{"compound": "orthorhombic Ag2HgSnSe4", "space_group": "Pmn21, no. 31", "method": "DFT-HSE06", "calculated band-gap energy [eV]": 0.43}
{"compound": "triclinic Bi4Ru6O19", "space_group": "P1, no. 1", "method": "DFT-HSE06", "calculated band-gap energy [eV]": 0.92}
{"compound": "monoclinic MnAu3Ga", "space_group": "P21/m, no. 11", "method": "HISS", "calculated band-gap energy [eV]": 0.00}
{"compound": "monoclinic Zn3CdO2Se2", "space_group": "C2, no. 5", "method": "DFT (LDA)", "calculated band-gap energy [eV]": 0.24}
{"compound": "hexagonal MoS2", "space_group": "P-6m2, no. 187", "method": "HSE06+D3(BJ)", "calculated band-gap energy [eV]": 1.77}
{"compound": "rhombohedral SrPbCl4", "space_group": "R-3m, no. 166", "system": "2 + 2 superlattice", "method": "v2-sregTM", "calculated band-gap energy [eV]": 4.10}
{"compound": "orthorhombic BeGeN2", "space_group": "Pna21, no. 33", "method": "evGW0", "calculated band-gap energy [eV]": 5.72, "experiment": "BeGeN2 (Pmc21): band gap = 4.9 eV (powder, diffuse reflectance)"}
{"compound": "tetragonal Au7Cd", "space_group": "I4/mmm, no. 139", "method": "DFT-r2SCAN", "calculated band-gap energy [eV]": 0.00}
{"compound": "VO2Te", "space_group": "C2/m", "method": "DFT-HSE06", "calculated band-gap energy [eV]": 0.00}
{"compound": "triclinic BaC2O4", "space_group": "P-1, no. 2", "method": "DFT-r2SCAN", "calculated band-gap energy [eV]": 3.58}
{"compound": "orthorhombic KHS", "space_group": "Pmc21, no. 26", "method": "DFT-HSE06", "calculated band-gap energy [eV]": 4.10}
{"compound": "triclinic Sn2S2SeTe", "space_group": "P1, no. 1", "method": "HISS", "calculated band-gap energy [eV]": 0.61}
{"compound": "orthorhombic Hf2SnGeO8", "space_group": "Cmmm, no. 65", "method": "DD-PBE0", "calculated band-gap energy [eV]": 4.29}
{"compound": "monoclinic C8H8I4", "space_group": "P21/c, no. 14", "method": "r2SCAN+D3(BJ)", "calculated band-gap energy [eV]": 2.62}
{"compound": "trigonal TlAgNpBr6", "space_group": "P-31c, no. 163", "method": "DFT-HSE06", "calculated band-gap energy [eV]": 2.01}
{"compound": "orthorhombic Ag2SbS3", "space_group": "Immm, no. 71", "method": "DFT-r2SCAN", "calculated band-gap energy [eV]": 0.00}
{"compound": "monoclinic Ba4PtSeBr2", "space_group": "P2/m, no. 10", "method": "DFT-HSE06", "calculated band-gap energy [eV]": 0.00}
{"compound": "tetragonal WAlO4", "space_group": "I41/a, no. 88", "method": "EV93", "calculated band-gap energy [eV]": 0.00}
{"compound": "Ba2BiSbO5", "space_group": "P21", "method": "DD-PBE0+SOC", "calculated band-gap energy [eV]": 3.28}
{"compound": "orthorhombic Rb2KNaH4", "space_group": "Cmcm, no. 63", "method": "DFT-r2SCAN", "calculated band-gap energy [eV]": 3.25}
{"compound": "orthorhombic Pd3Ag2Sn", "space_group": "Cmmm, no. 65", "method": "DFT-HSE06", "calculated band-gap energy [eV]": 0.00}
{"compound": "half-Heusler CaAuBi", "method": "DFT-HSE06", "calculated band-gap energy [eV]": 0.00}
{"compound": "CaGeSe2", "space_group": "P4/mmm", "method": "DFT-r2SCAN", "calculated band-gap energy [eV]": 0.58}
{"compound": "monoclinic K2Sc2NpO6", "space_group": "C2/m, no. 12", "method": "DFT-HSE06", "calculated band-gap energy [eV]": 3.53}